First-principles data

LaZn2AlSi [Imm2] by DFT (r2SCAN) -> bulk modulus B0 85 GPa
C5H8LiNO4 [P1] by r²SCAN+rVV10 -> stiffness matrix element C11 83.0 GPa, stiffness matrix element C12 29.3 GPa, stiffness matrix element C13 23.8 GPa, stiffness matrix element C22 88.0 GPa, stiffness matrix element C23 18.0 GPa, stiffness matrix element C33 35.9 GPa
MnSnS4 [P2/m], spins alternating (100) planes by hybrid DFT (HSE06) -> maximum atom-resolved spin moment 3.558 μ_B
Ag3TiF8 [C222] by DFT (r2SCAN) -> 4d-projected electron count per Ag site in the occupied bands 9.7, centre of gravity of the occupied Ag 4d states with respect to the Fermi energy -1.81 eV, 3d-projected electron count per Ti site in the occupied bands 1.7, centre of gravity of the occupied Ti 3d states with respect to the Fermi energy -5.60 eV, 2p-projected electron count per F site in the occupied bands 5.6, centre of gravity of the occupied F 2p states with respect to the Fermi energy -4.38 eV
Ca2NiPtSn4 [Amm2] by DFT (r2SCAN) -> average QTAIM atomic volume of Ca 14.4 Å³, average QTAIM atomic volume of Ni 17.6 Å³, average QTAIM atomic volume of Pt 26.5 Å³, average QTAIM atomic volume of Sn 26.7 Å³
AmBrF [P4/nmm] by DFT (r2SCAN) -> calculated smallest direct band-gap energy Eg,dir 1.38 eV, calculated band gap with SOC 0.71 eV
Ti6GaC3 [P21/m] by DFT (r2SCAN) -> 3d-projected electron count per Ti site in the occupied bands 2.8, centre of gravity of the occupied Ti 3d states with respect to the Fermi energy -2.09 eV, 4s-projected electron count per Ga site in the occupied bands 1.3, centre of gravity of the occupied Ga 4s states with respect to the Fermi energy -6.34 eV, 4p-projected electron count per Ga site in the occupied bands 2.5, centre of gravity of the occupied Ga 4p states with respect to the Fermi energy -2.16 eV
SrAuCuGe2 [I-4m2], +0.75% biaxial strain in the (001) plane by PET-OMat-S (machine-learned potential) -> frequency of the lowest Γ-point optical mode (negative values denote imaginary frequencies) 22.61 1/cm
monoclinic AlWO4(20-1) on top of hexagonal MoS2(0001) by r²SCAN+rVV10 with HSE06 band edges -> barrier height for holes going from the film to the substrate -1.55 eV, barrier height for electrons going from the substrate to the film -0.67 eV
RbSmTe2 [R-3m] by r²SCAN+rVV10 -> stiffness matrix element C11 58.4 GPa, stiffness matrix element C12 15.8 GPa, stiffness matrix element C13 20.1 GPa, stiffness matrix element C33 49.9 GPa, stiffness matrix element C44 22.1 GPa, stiffness matrix element C14 9.8 GPa
Cs2TeI2Br4 [I4/mmm] by hybrid DFT (HSE06) -> calculated Eg 1.9 eV; vs expt.: Cs2TeI2Br4 (alloy, Fm-3m): band gap 1.73 eV (300 K, UV-vis absorption)
Ag3SnF8 [C222] by hybrid DFT (HSE06) -> calculated spin-resolved band gap (one channel) 2.94 eV